Computed values

r2SCAN+rVV10 gives NH4AlBr4 (space group I4_1/a) a cell volume per atom of 20.4 Å^3/atom.
DFT (r2SCAN) gives Zr4TiN5 (space group I4/m) a cell volume per atom of 11.6 Å^3/atom.
DFT (r2SCAN) predicts that PdAu5Zn6 (space group Immm) has a cell volume per atom of 15.3 Å^3/atom.
DFT (r2SCAN) gives Lu2Al2GaN5 (space group R-3m) (-2.4% uniaxial strain along [1-100]) a cell volume per atom of 10.4 Å^3/atom.
MACE-MPA-0 (machine-learned potential) gives MgCdSSe (space group P3m1) (external pressure of 1 GPa) a cell volume per atom of 26.2 Å^3/atom.
r2SCAN0 gives cesium metaphosphate (CsPO3) (space group Pbcm) a cell volume per atom of 20.6 Å^3/atom.
DFT (r2SCAN) gives Mn2TaAl (space group Fm-3m) a cell volume per atom of 14.5 Å^3/atom.
As measured, ZnTe (F-43m) has a volume of 28.22 Å³/atom (diffraction). r2SCAN+rVV10 gives ZnTe (space group P6422) a cell volume per atom of 25.5 Å^3/atom.
MS1 predicts that LaPdSi (space group I41md) has a cell volume per atom of 22.2 Å^3/atom.
PET-OMat-S (machine-learned potential) predicts that AgAu2Al (space group P63/mmc) has a cell volume per atom of 18.4 Å^3/atom.
GFN1-xTB (tight binding) predicts that B2NP (space group P-4m2) (external pressure of 2 GPa) has a cell volume per atom of 8.7 Å^3/atom.
DFT (r2SCAN) gives Ca4Ga2Sn5 (space group P2/m) a cell volume per atom of 27.6 Å^3/atom.
SevenNet-l3i5 (machine-learned potential) gives LaFeAl2O6 (space group P4/mmm) (remark: not the ground state) a cell volume per atom of 10.3 Å^3/atom.
DFT-PBEsol gives Ga2PSb (space group P3m1) (+0.5% uniaxial strain along [1-100]) a cell volume per atom of 24.2 Å^3/atom.
DFT (r2SCAN) gives AlSiP (space group R3m) a cell volume per atom of 20.5 Å^3/atom.
DFT (r2SCAN) gives Sc2CuAu (space group Fm-3m) a cell volume per atom of 18.2 Å^3/atom.